Computed values

Task: estimate the PET-OMAD-S (machine-learned potential) result for MgCdSe2 (space group R3m).
Answer: lowest Γ-point phonon frequency excluding acoustic modes (imaginary reported as negative) 38.24 cm^-1, average linear CTE at room temperature 4.805 ×10⁻⁶ K⁻¹, macroscopic Grüneisen parameter at room temperature 0.491, constant-pressure heat capacity (Cp) at room temperature 94.60 J/(mol K) and S_298.15 154.40 J/(mol K)

As measured, ScS (Fm-3m) has a Sommerfeld coefficient of 5.16 mJ/(mol K²) (below 9 K, from the specific heat, on a polycrystal).
Task: estimate the PBEsol with the coupling to phonons result for ScS (space group P63/mmc, #194).
Answer: electronic specific heat coefficient γ 3.91 mJ/(mol K²)

In the lab, CsI (Pm-3m) shows a volume of 47.62 Å³/atom (diffraction) and a standard entropy of 123.05 J/(mol K) (298.15 K).
Q: What does PET-OMAD, anharmonic (SCPH), at 300 K (on a structure that the potential relaxed and DFT didn't) give for CsI (space group Cmcm) (temperature: 300)?
A: The MLIP-based SCPH volume V at room temperature is 52.29 Å³/atom and the vibrational entropy at room temperature from SCPH with a machine-learning potential is 127.2 J/(mol K).

Task: estimate the a learned potential, quasi-harmonic to first order, at constant pressure, on a structure that the potential relaxed and DFT didn't result for Zr5Os3H (space group P63/mcm).
Answer: constant-pressure heat capacity at room temperature from a machine-learning potential 205.2 J/(mol K)

Task: estimate the DFT-PBEsol result for MgAg2Cd (space group Fm-3m, #225).
Answer: lowest Γ-point phonon frequency excluding acoustic modes (imaginary reported as negative) 94.59 cm^-1, average linear CTE at room temperature 20.87 ×10⁻⁶ K⁻¹, macroscopic Grüneisen parameter at room temperature 2.402, constant-pressure heat capacity (Cp) at room temperature 101.32 J/(mol K) and S_298.15 169.80 J/(mol K)

Q: What does PBEsol+DMFT at 600 K with a fixed double counting give for BaNi4S4 (space group Cmmm, #65) (double counting: fixed, kelvin: 600)?
A: The relative DMFT spectral weight of the magnetic ions at the poorer gap edge (taken as 0 for no gap or a gap set by a wide band) is 0.0 % and the electronic heat capacity coefficient by DMFT is 52.2 mJ/(mol K²).

Q: What does PBEsol, harmonic give for Li4Hf16Pd17Sn17 (space group I-4, #82) (element: Sn)?
A: The top-to-bottom frequency ratio of the lowest-lying gap in the PBEsol phonon spectrum (1 when there is no gap) is 1.34, the ZPE (PBEsol) is 28.9 meV per atom, the PBEsol vibrational entropy S_vib at 298 K is 1912 J/(mol K), the mean vibration frequency ⟨ω⟩ of tin atoms with the PBEsol functional is 143 cm^-1, the mean force constant of Sn (PBEsol) is 157 N/m and the 1D u_rms (Sn, 0 K, PBEsol) is 0.0337 Å.

Task: estimate the PBEsol+DMFT at 600 K result for NaLaRu2O6 (space group R32, #155) (double counting: following, kelvin: 600).
Answer: relative DMFT spectral weight of the magnetic ions at the poorer gap edge (taken as 0 for no gap or a gap set by a wide band) 0.0 % and electronic heat capacity coefficient by DMFT 45 mJ/(mol K²)

Q: What does PET-OMAD-S (machine-learned potential) give for SrPb3Se4 (space group Pm-3m)?
A: The average linear CTE at room temperature is 20.97 ×10⁻⁶ K⁻¹, the macroscopic Grüneisen parameter at room temperature is 2.093, the constant-pressure heat capacity (Cp) at room temperature is 203.92 J/(mol K) and the S_298.15 is 397.84 J/(mol K).

Task: estimate the DFT-PBEsol result for Heusler TiCu2Al (at a pressure of 16 GPa).
Answer: lowest Γ-point phonon frequency excluding acoustic modes (imaginary reported as negative) 173.5 cm^-1, average linear CTE at room temperature 7.470 ×10⁻⁶ K⁻¹, macroscopic Grüneisen parameter at room temperature 1.556, constant-pressure heat capacity (Cp) at room temperature 91.20 J/(mol K) and S_298.15 107.92 J/(mol K)

In experiments on RbCl (Fm-3m), the linear thermal expansion coefficient is 36 10⁻⁶/K (NaCl type), the Grüneisen parameter is 1.44, the heat capacity is 52.41 J/(mol K) (298 K) and the standard entropy is 96 J/(mol K) (cubic, 298 K).
Q: What does DFT-PBEsol give for rock-salt RbCl (space group Fm-3m)?
A: The average linear CTE at room temperature is 37.23 ×10⁻⁶ K⁻¹, the macroscopic Grüneisen parameter at room temperature is 1.605, the constant-pressure heat capacity (Cp) at room temperature is 51.64 J/(mol K) and the S_298.15 is 95.08 J/(mol K).

Q: What does r²SCAN, harmonic give for LiLa2SbO6 (space group P21/c) (element: Sb)?
A: The upper bound over lower bound of the lowest forbidden phonon frequency range (DFT-r2SCAN, 1 if there is none) is 1.04, the zero-point vibrational energy (ZPVE) from the r2SCAN meta-GGA is 59.9 meV per atom, the r2SCAN vibrational entropy at 298 K is 216 J/(mol K), the antimony phonon band centre ωav (r2SCAN) is 246 cm^-1, the antimony mean force constant ⟨F⟩ calculated with r2SCAN is 626 N/m and the RMS displacement of Sb along one axis at 0 K (r2SCAN) is 0.0294 Å.

Q: What does DFT-PBEsol give for Y2TlAg (space group Fm-3m, #225)?
A: The average linear CTE at room temperature is 13.13 ×10⁻⁶ K⁻¹, the macroscopic Grüneisen parameter at room temperature is 1.642, the constant-pressure heat capacity (Cp) at room temperature is 102.04 J/(mol K) and the S_298.15 is 196.36 J/(mol K).

Task: estimate the PET-OMAD-S (machine-learned potential) result for GaAl2As3 (space group I-4m2, #119).
Answer: lowest Γ-point phonon frequency excluding acoustic modes (imaginary reported as negative) 75.72 cm^-1, average linear CTE at room temperature 4.615 ×10⁻⁶ K⁻¹, macroscopic Grüneisen parameter at room temperature 0.557, constant-pressure heat capacity (Cp) at room temperature 135.66 J/(mol K) and S_298.15 180.66 J/(mol K)

Task: estimate the DFT-PBEsol result for B2 TiRu (space group Pm-3m, #221).
Answer: average linear CTE at room temperature 6.408 ×10⁻⁶ K⁻¹, macroscopic Grüneisen parameter at room temperature 1.676, constant-pressure heat capacity (Cp) at room temperature 46.16 J/(mol K) and S_298.15 52.16 J/(mol K)

Task: estimate the a learned potential, harmonic, on a structure that the potential relaxed and DFT didn't result for GdMgIr2H4 (space group Amm2) (element: H).
Answer: first phononic band gap edge ratio from a machine-learned interatomic potential (upper/lower, 1 when there is no gap) 1.76, EZP (ML potential) 118.2 meV per atom, MLIP vibrational entropy S_vib at 298 K 173.6 J/(mol K), average vibrational frequency of H from a machine-learning potential 1143 cm^-1 and one-dimensional root-mean-square displacement of hydrogen at 298 K (MLIP) 0.168 Å

Experiment gives In (I4/mmm) a Grüneisen parameter of 2.24 (at normal volume (V/V0 = 1)), a heat capacity of 26.8 J/(mol K) (300 K, source labels it c_v) and a standard entropy of 57.82 J/(mol K) (298.15 K). Experiment gives In (face-centred tetragonal, I4/mmm) a linear thermal expansion coefficient of 33 10⁻⁶/K (293 to 373 K).
Q: What does PET-OMAD-S (machine-learned potential) give for In (space group Cmce, #64)?
A: The average linear CTE at room temperature is 21.16 ×10⁻⁶ K⁻¹, the macroscopic Grüneisen parameter at room temperature is 1.726, the constant-pressure heat capacity (Cp) at room temperature is 25.31 J/(mol K) and the S_298.15 is 50.80 J/(mol K).

Q: What does PET-OMAD-S (machine-learned potential) give for Li3Ga2 (space group R-3m, #166)?
A: The S_298.15 is 138.05 J/(mol K).

Task: estimate the r²SCAN, quasi-harmonic to first order, at constant pressure, with the electrons' part, if any result for BaHo2O4 (space group Pnma, #62).
Answer: r2SCAN isobaric heat capacity at room temperature 151.2 J/(mol K)

Task: estimate the DFT-PBEsol result for BaAlSiH (space group P3m1, #156).
Answer: lowest Γ-point phonon frequency excluding acoustic modes (imaginary reported as negative) 146.3 cm^-1, average linear CTE at room temperature 11.49 ×10⁻⁶ K⁻¹, linear thermal expansion coefficient perpendicular to the c axis at room temperature 6.849 ×10⁻⁶ K⁻¹, linear thermal expansivity along c at room temperature 20.76 ×10⁻⁶ K⁻¹, macroscopic Grüneisen parameter at room temperature 1.142 and constant-pressure heat capacity (Cp) at room temperature 74.36 J/(mol K)

Task: estimate the PBEsol, harmonic, at constant volume result for TaSiSb (space group P4/nmm, #129) (element: Sb).
Answer: isochoric heat capacity at T = 298 K from harmonic lattice dynamics (DFT-PBEsol) 68.1 J/(mol K)

Task: estimate the a learned potential, harmonic, at constant volume, on a structure that the potential relaxed and DFT didn't result for NaAlSiSe4 (space group I222, #23) (element: Na).
Answer: harmonic vibrational heat capacity at T = 298 K using a machine-learning force field (MLFF) 157.5 J/(mol K)

Measurements on ScAl3 (Pm-3m) find a linear thermal expansion coefficient of 16 10⁻⁶/K (polycrystal, 298 to 1173 K, push-rod dilatometry).
Q: What does DFT-PBE give for L12 ScAl3 (space group Pm-3m, #221)?
A: The average linear CTE at room temperature is 13.37 ×10⁻⁶ K⁻¹, the macroscopic Grüneisen parameter at room temperature is 1.610, the constant-pressure heat capacity (Cp) at room temperature is 92.00 J/(mol K) and the S_298.15 is 96.44 J/(mol K).

Experimentally, AlF3 (R-3c) has a standard entropy of 66.4 J/(mol K) (hexagonal, 298 K) and a refractive index of 1.38 (average index).
Task: estimate the DFT-PBEsol result for α-AlF3 (space group R-3c).
Answer: S_298.15 68.52 J/(mol K), isotropically averaged refractive index n(λ → ∞) 1.407 and optical anisotropy Δn (ne − no) 0.001